Simulation summary

According to r²SCAN, copper rhodium fluoride (Cu₂RhF₆) in Pnnm, No. 58 has a heat capacity C_v at 50 K of 43.2 J/(mol K), a heat capacity C_v at 100 K of 99.9 J/(mol K), a heat capacity C_v at 200 K of 165.6 J/(mol K), a heat capacity C_v at 298 K of 192.6 J/(mol K), a heat capacity C_v at 600 K of 216.0 J/(mol K) and a heat capacity C_v at 1000 K of 221.4 J/(mol K). At the r²SCAN level, ZnGa₂Se₃S in P1, No. 1 shows a heat capacity C_v at 50 K of 52.5 J/(mol K), a heat capacity C_v at 100 K of 106.4 J/(mol K), a heat capacity C_v at 200 K of 149.8 J/(mol K), a heat capacity C_v at 298 K of 162.4 J/(mol K), a heat capacity C_v at 600 K of 171.5 J/(mol K) and a heat capacity C_v at 1000 K of 173.6 J/(mol K). At the r²SCAN level, BaNb2O3(PO4)2 in R-3c shows a heat capacity C_v at 50 K of 53 J/(mol K), a heat capacity C_v at 100 K of 125 J/(mol K), a heat capacity C_v at 200 K of 219 J/(mol K), a heat capacity C_v at 298 K of 275 J/(mol K), a heat capacity C_v at 600 K of 352 J/(mol K) and a heat capacity C_v at 1000 K of 379 J/(mol K). At the r²SCAN level, barium strontium silicide (BaSrSi) in Pnma, No. 62 shows a heat capacity C_v at 50 K of 36.9 J/(mol K), a heat capacity C_v at 100 K of 58.8 J/(mol K), a heat capacity C_v at 200 K of 69.9 J/(mol K), a heat capacity C_v at 298 K of 72.6 J/(mol K), a heat capacity C_v at 600 K of 74.1 J/(mol K) and a heat capacity C_v at 1000 K of 74.7 J/(mol K). According to r2SCAN+rVV10, trigonal Ge₂Sb₂Te₅ has a heat capacity C_v at 50 K of 125.1 J/(mol K), a heat capacity C_v at 100 K of 188.1 J/(mol K), a heat capacity C_v at 200 K of 214.2 J/(mol K), a heat capacity C_v at 298 K of 219.6 J/(mol K), a heat capacity C_v at 600 K of 223.2 J/(mol K) and a heat capacity C_v at 1000 K of 224.1 J/(mol K). Experimentally, Ge2Sb2Te5 (phase not stated) has a heat capacity of 210 J/(mol K). At the r²SCAN level, titanium tin oxide (TiSn₂O₄) in P4₂/mbc, No. 135 shows a heat capacity C_v at 50 K of 32.2 J/(mol K), a heat capacity C_v at 100 K of 67.2 J/(mol K), a heat capacity C_v at 200 K of 116.2 J/(mol K), a heat capacity C_v at 298 K of 141.4 J/(mol K), a heat capacity C_v at 600 K of 164.5 J/(mol K) and a heat capacity C_v at 1000 K of 170.8 J/(mol K). At the r2SCAN+rVV10 level, Ba₄TeSeS₂ in P2/m, No. 10 shows a heat capacity C_v at 50 K of 99.2 J/(mol K), a heat capacity C_v at 100 K of 160.8 J/(mol K), a heat capacity C_v at 200 K of 188.0 J/(mol K), a heat capacity C_v at 298 K of 194.4 J/(mol K), a heat capacity C_v at 600 K of 198.4 J/(mol K) and a heat capacity C_v at 1000 K of 199.2 J/(mol K). At the r²SCAN level, Zn₂NI in Pnma, No. 62 shows a heat capacity C_v at 50 K of 40.4 J/(mol K), a heat capacity C_v at 100 K of 60.4 J/(mol K), a heat capacity C_v at 200 K of 76.0 J/(mol K), a heat capacity C_v at 298 K of 85.2 J/(mol K), a heat capacity C_v at 600 K of 95.2 J/(mol K) and a heat capacity C_v at 1000 K of 98.0 J/(mol K). According to r²SCAN, hafnium ruthenium palladium antimonide (Hf₂RuPdSb₂) in I-42d, No. 122 has a heat capacity C_v at 50 K of 46.2 J/(mol K), a heat capacity C_v at 100 K of 102.6 J/(mol K), a heat capacity C_v at 200 K of 135.0 J/(mol K), a heat capacity C_v at 298 K of 142.8 J/(mol K), a heat capacity C_v at 600 K of 148.2 J/(mol K) and a heat capacity C_v at 1000 K of 148.8 J/(mol K). According to r²SCAN, Gd2Sn2O7 in Fd-3m has a heat capacity C_v at 50 K of 36 J/(mol K), a heat capacity C_v at 100 K of 94 J/(mol K), a heat capacity C_v at 200 K of 174 J/(mol K), a heat capacity C_v at 298 K of 214 J/(mol K), a heat capacity C_v at 600 K of 256 J/(mol K) and a heat capacity C_v at 1000 K of 267 J/(mol K). As measured, it has a heat capacity of 214.4 J/(mol K) (powder, 298.15 K, adiabatic calorimetry). At the r²SCAN level, V3B4 in Immm shows a heat capacity C_v at 50 K of 2.1 J/(mol K), a heat capacity C_v at 100 K of 22.4 J/(mol K), a heat capacity C_v at 200 K of 73.5 J/(mol K), a heat capacity C_v at 298 K of 109.2 J/(mol K), a heat capacity C_v at 600 K of 152.6 J/(mol K) and a heat capacity C_v at 1000 K of 165.9 J/(mol K). When V3B4 (Immm) is measured, the heat capacity is 119.01 J/(mol K) (298 K). According to r2SCAN+U, Ni(VO)2(PO4)2 in P21/c has a heat capacity C_v at 50 K of 26 J/(mol K), a heat capacity C_v at 100 K of 88 J/(mol K), a heat capacity C_v at 200 K of 189 J/(mol K), a heat capacity C_v at 298 K of 246 J/(mol K), a heat capacity C_v at 600 K of 326 J/(mol K) and a heat capacity C_v at 1000 K of 354 J/(mol K). According to r2SCAN+U, manganese iron niobium oxide (Mn₂FeNbO₆) in R3, No. 146 has a heat capacity C_v at 50 K of 25 J/(mol K), a heat capacity C_v at 100 K of 81 J/(mol K), a heat capacity C_v at 200 K of 160 J/(mol K), a heat capacity C_v at 298 K of 198 J/(mol K), a heat capacity C_v at 600 K of 234 J/(mol K) and a heat capacity C_v at 1000 K of 244 J/(mol K). At the r2SCAN+rVV10 level, ordered SrBr₁.₆Cl₀.₄ in P4/n, No. 85 shows a heat capacity C_v at 50 K of 37.5 J/(mol K), a heat capacity C_v at 100 K of 60.3 J/(mol K), a heat capacity C_v at 200 K of 70.8 J/(mol K), a heat capacity C_v at 298 K of 72.9 J/(mol K), a heat capacity C_v at 600 K of 74.4 J/(mol K) and a heat capacity C_v at 1000 K of 74.7 J/(mol K). At the r2SCAN+rVV10 level, SO₃ in P2₁/c, No. 14 shows a heat capacity C_v at 50 K of 13.2 J/(mol K), a heat capacity C_v at 100 K of 26.0 J/(mol K), a heat capacity C_v at 200 K of 47.2 J/(mol K), a heat capacity C_v at 298 K of 61.6 J/(mol K), a heat capacity C_v at 600 K of 83.2 J/(mol K) and a heat capacity C_v at 1000 K of 92.4 J/(mol K). According to r²SCAN, CuBSe₂ in C2/m, No. 12 has a heat capacity C_v at 50 K of 28.0 J/(mol K), a heat capacity C_v at 100 K of 53.2 J/(mol K), a heat capacity C_v at 200 K of 74.8 J/(mol K), a heat capacity C_v at 298 K of 84.4 J/(mol K), a heat capacity C_v at 600 K of 94.8 J/(mol K) and a heat capacity C_v at 1000 K of 97.6 J/(mol K). At the r²SCAN level, C15b MgCu₄Sn shows a heat capacity C_v at 50 K of 47.4 J/(mol K), a heat capacity C_v at 100 K of 99.0 J/(mol K), a heat capacity C_v at 200 K of 133.2 J/(mol K), a heat capacity C_v at 298 K of 141.6 J/(mol K), a heat capacity C_v at 600 K of 147.6 J/(mol K) and a heat capacity C_v at 1000 K of 148.8 J/(mol K). At the r2SCAN+rVV10 level, Ag₂CdGeTe₄ in I-4, No. 82 shows a heat capacity C_v at 50 K of 104.0 J/(mol K), a heat capacity C_v at 100 K of 159.2 J/(mol K), a heat capacity C_v at 200 K of 187.2 J/(mol K), a heat capacity C_v at 298 K of 193.6 J/(mol K), a heat capacity C_v at 600 K of 198.4 J/(mol K) and a heat capacity C_v at 1000 K of 199.2 J/(mol K). At the r2SCAN+U level, barium hafnium molybdenum oxide (Ba₂HfMoO₆) in I4/mmm, No. 139 shows a heat capacity C_v at 50 K of 43 J/(mol K), a heat capacity C_v at 100 K of 104 J/(mol K), a heat capacity C_v at 200 K of 174 J/(mol K), a heat capacity C_v at 298 K of 205 J/(mol K), a heat capacity C_v at 600 K of 236 J/(mol K) and a heat capacity C_v at 1000 K of 244 J/(mol K). According to r²SCAN, tantalum sulfide (Ta₂S₃) in P6₃22, No. 182 has a heat capacity C_v at 50 K of 20.0 J/(mol K), a heat capacity C_v at 100 K of 52.5 J/(mol K), a heat capacity C_v at 200 K of 93.0 J/(mol K), a heat capacity C_v at 298 K of 108.5 J/(mol K), a heat capacity C_v at 600 K of 120.5 J/(mol K) and a heat capacity C_v at 1000 K of 123.0 J/(mol K). At the r2SCAN+rVV10 level, calcium lanthanum selenide (CaLa₂Se₄) in I-42d, No. 122 shows a heat capacity C_v at 50 K of 69.3 J/(mol K), a heat capacity C_v at 100 K of 131.6 J/(mol K), a heat capacity C_v at 200 K of 161.7 J/(mol K), a heat capacity C_v at 298 K of 168.7 J/(mol K), a heat capacity C_v at 600 K of 172.9 J/(mol K) and a heat capacity C_v at 1000 K of 174.3 J/(mol K). At the r2SCAN+rVV10 level, C₄H₁₀N₂O₁₀Zn in C2/c, No. 15 shows a heat capacity C_v at 50 K of 68 J/(mol K), a heat capacity C_v at 100 K of 138 J/(mol K), a heat capacity C_v at 200 K of 219 J/(mol K), a heat capacity C_v at 298 K of 286 J/(mol K), a heat capacity C_v at 600 K of 443 J/(mol K) and a heat capacity C_v at 1000 K of 543 J/(mol K). At the r2SCAN+U level, calcium vanadium oxide (Ca₅VO₆) in C2/m, No. 12 shows a heat capacity C_v at 50 K of 18 J/(mol K), a heat capacity C_v at 100 K of 91 J/(mol K), a heat capacity C_v at 200 K of 203 J/(mol K), a heat capacity C_v at 298 K of 248 J/(mol K), a heat capacity C_v at 600 K of 286 J/(mol K) and a heat capacity C_v at 1000 K of 294 J/(mol K). At the r²SCAN level, forsterite (Mg2SiO4) in Pnma shows a heat capacity C_v at 50 K of 5.6 J/(mol K), a heat capacity C_v at 100 K of 32.2 J/(mol K), a heat capacity C_v at 200 K of 85.4 J/(mol K), a heat capacity C_v at 298 K of 116.9 J/(mol K), a heat capacity C_v at 600 K of 154.7 J/(mol K) and a heat capacity C_v at 1000 K of 166.6 J/(mol K). As measured, Mg2SiO4 (Pnma) has a heat capacity of 118 J/(mol K) (forsterite, 298 K).